[DFT-PBE] LiSbF6 (space group P312): net magnetic moment = 0.00 μB/atom
[r2SCAN+rVV10] UB2O6 (space group C2): formation energy = -2.89 eV/atom; vs observed: UB2O6 (C2/c): formation enthalpy -2.928 eV/atom (298.15 K, reaction calorimetry)
[DFT (r2SCAN)] Be(N3)Cl (space group P2/c) (remark: without LO-TO splitting): highest zone-center phonon frequency = 2426 cm-1
[DFT-PBE] TaPt2 (space group Cmcm): shear modulus = 78 GPa, Young's modulus = 213 GPa